K2BaPtO4 (I-4m2) was studied in HSE06, where its softest optical mode frequency at q = 0 (negative if unstable) equals 60.18 1/cm.

Within r²SCAN+U, CuSnTeO6 (C2/c) is found to have an absolute local spin moment on Cu including SOC of 0.76 Bohr magnetons.

As measured, CdS (F-43m) has a volume of 24.81 Å³/atom (diffraction). Within mBEEF, CdS (P3m1) is found to have a cell volume per atom of 25.8 Å3/atom.

Within r²SCAN, U4B3C5 (Pmm2) is found to have a cell volume per atom of 11.6 Å3/atom.

Within HSE06, LaFeTeO6 (P-31c) is found to have a calculated band gap Eg of 3.79 eV.

PtNi2Si4 (R-3m) (at 6 GPa) was studied in r²SCAN+rVV10, where its calculated band gap Eg equals 0.00 eV.

Within r²SCAN, Ca2Ga5Sn (Cmcm) is found to have a perceptual lightness L* of 82, an a* coordinate in CIELAB color space of 0.00, a yellowness (b*) of -2 and a C* value in CIELAB color space of 2.

PuNi3-type YIr3 was studied in r²SCAN, where its average Y Bader charge equals 1.80 e and its average Ir Bader charge equals -0.60 e.

Within r²SCAN, UPtGe (Imm2) is found to have a ρ × λ (worst axis) of 146 ×10⁻¹⁶ Ω m².

Within HSE06, CsAgV2Cl8 (P-3) is found to have a magnitude of the largest V magnetic moment within atomic spheres of 1.66 Bohr magnetons.

Within r²SCAN, Pd7SnSi2 (I4/mmm) is found to have an unscreened plasma energy of the conduction electrons of 5.31 eV, a minimum unscreened plasma energy over polarizations of 5.19 eV, a lowest volume plasmon energy Ep of 16.52 eV, a Q_LSP (−ε′/ε″) at 633 nm of 0.23, a solar absorptance αs (opaque) of 38 % and a daylight transmission at 10 nm thickness of 25 %.

Within r²SCAN, Ca2ZnIn3 (Pmm2) is found to have an average Ca Bader charge of 1.35 e, an average Zn Bader charge of -0.50 e and an average In Bader charge of -0.73 e.

Interstitial H in Li2Ba2SbAs (P-6m2) (in the growth that favours it most) was studied in r²SCAN+rVV10 with HSE06 band edges, where its defect formation energy at the valence band maximum (q = +1) equals 0.65 eV and its defect formation energy at the valence band maximum (q = -1) equals 1.46 eV.

Within HSE06, a chlorine atom occupying an oxygen lattice site next to a fluorine atom occupying an oxygen lattice site in B4 ZnO is found to have a complex binding energy for Fermi level at the valence band maximum (positive if bound) of -0.45 eV, a complex binding energy for Fermi level in the middle of the gap (positive if bound) of -0.45 eV, a complex binding energy for Fermi level at the conduction band minimum (positive if bound) of -0.45 eV and a complex binding energy for neutral defects (positive if bound) of -0.45 eV.

Within r²SCAN, Ti2ZnAl (P4/mmm) is found to have a B0 of 116 GPa.

Within HSE06, TaTiSi (P4/nmm) is found to have a calculated band gap Eg of 0.00 eV.

Within r²SCAN, LiMg2ScSe4 (P2/m) is found to have an effective hole mass along a direction tilted 8° from the normal to the b–c plane of 0.66 m₀, a hole effective mass along b of 0.86 m₀ and an effective mass of holes at 8° to the c-axis of 0.90 m₀.

Fe5Ru4Si3 (Imm2) (lattice fixed to that of Fe5Co4Si3) was studied in optPBE-vdW, where its net magnetic moment μ equals 0.92 Bohr magnetons per atom.

Within r²SCAN+rVV10, Rb3La3PaS8 (R-3m) is found to have a splitting between the top valence band and the next same-spin band of 2.33 eV and an E_VBM − E_VBM(opposite spin) of 2.38 eV.

Within r²SCAN+rVV10, CsS3 (P-1) is found to have an electron occupation of the 5p subshell per cesium atom of 6.0, a barycentre of the filled part of the Cs 5p band referenced to the valence band edge Ev of -8.19 eV, an electron occupation of the 3p subshell per sulfur atom of 4.3 and a barycentre of the filled part of the S 3p band referenced to the valence band edge Ev of -3.38 eV.

Within r²SCAN with spin–orbit coupling, holes in Lu4Zr3O12 (P-1) (remark: The holes are so heavy that they may hop rather than move in bands, which the calculation assumes) is found to have a thermopower S with 1e+18 carriers/cm³ at 600 K of 834 μV K⁻¹, a thermopower S with 1e+19 carriers/cm³ at 600 K of 635 μV K⁻¹, a thermopower S with 1e+20 carriers/cm³ at 600 K of 437 μV K⁻¹ and a thermopower S with 1e+21 carriers/cm³ at 600 K of 241 μV K⁻¹.

In experiments on ICl (P21/c), the density is 3.85 g/cm³ (298 K) and the formation enthalpy is -8.4 kcal/mol (298 K). ICl (P21/c) was studied in r²SCAN+rVV10, where its energy above the ground-state hull equals 0.0 meV/atom, its E_coh equals 1.63 eV per atom, its D_calc equals 4.04 g/cc and its heat of formation with spin-orbit effects included equals -0.257 eV per atom.

N-type conduction in Ag2GeTe3 (Cc) was studied in r²SCAN with spin–orbit coupling (remark: The undoped crystal's own electrons and holes change the coefficient by 10 μV/K or more up to 10¹⁸ per cm³ at 300 K, up to 10¹⁹ at 600 K and up to 10²⁰ at 900 K, and the second set's often at heavier doping and lower temperature too. Those values hang on the gap, and on giving electrons and holes the same relaxation time. r2SCAN usually makes a gap too narrow. HSE06 gives these bands a gap of 0.27 eV), where its (PF/τ)_max (300 K) equals 7.4 ×10¹⁰ W/(m K² s), its (PF/τ)_max (600 K) equals 19 ×10¹⁰ W/(m K² s) and its (PF/τ)_max (900 K) equals 25 ×10¹⁰ W/(m K² s).

In2UCl6 (P21/c) was studied in HSE06, where its magnitude of the largest U magnetic moment within atomic spheres equals 1.87 Bohr magnetons.